Calculated properties

Compound  Symmetry  Theory  Calculated least direct gap [eV]  Calculated band gap with spin-orbit coupling [eV]  experiment
LaNbO4  I41/a  HSE06  5.85  5.77  LaNbO4 (C2/c): optical gap 4.35 eV (from a fit that allows for excitons, at an unstated temperature, by diffuse reflectance, on a powder); LaNbO4 (monoclinic fergusonite, C2/c): band gap 4.35 eV (powder, UV-vis diffuse reflectance)